Be (No. 194) by PET-OMAD-S (machine-learned potential) -> volume per atom 7.8 Å³ per atom; vs observed: volume = 8.11 Å³/atom (diffraction)